Simulation summary

According to LDA, CaClI (space group #156) (remark: without LO-TO splitting) has a highest phonon wavenumber at q = 0 (without LO–TO splitting) of 224 1/cm.
At the r²SCAN level, Ba2Ag(BO3)2 (space group C2/m) (remark: without LO-TO splitting) shows a highest phonon wavenumber at q = 0 (without LO–TO splitting) of 1316 1/cm.
At the r²SCAN level, CdSnPAs (space group #24) (+1% biaxial strain parallel to (100)) (remark: without LO-TO splitting) shows a highest phonon wavenumber at q = 0 (without LO–TO splitting) of 319 1/cm.
According to PBEsol, Ba2AsTaO6 (space group Fm-3m) (remark: without LO-TO splitting) has a highest phonon wavenumber at q = 0 (without LO–TO splitting) of 778 1/cm.
At the r²SCAN level, rutile SnO2 (space group #136) (+2% biaxial strain parallel to (100)) (remark: without LO-TO splitting) shows a highest phonon wavenumber at q = 0 (without LO–TO splitting) of 747 1/cm. In the lab, unstrained SnO2 (rutile, P42/mnm) shows a highest zone-centre phonon of 779.5 cm⁻¹ (powder, 80 K, Raman spectroscopy).
According to PBEsol, HfPtGe (space group #186) (remark: without LO-TO splitting) has a highest phonon wavenumber at q = 0 (without LO–TO splitting) of 219 1/cm.
According to HSE12, AgAuIn2 (space group #123) (pressurized to 10 GPa) (remark: without LO-TO splitting) has a highest phonon wavenumber at q = 0 (without LO–TO splitting) of 207 1/cm.
At the PBEsol level, Sc2InYN4 (space group #65) (remark: without LO-TO splitting) shows a highest phonon wavenumber at q = 0 (without LO–TO splitting) of 623 1/cm.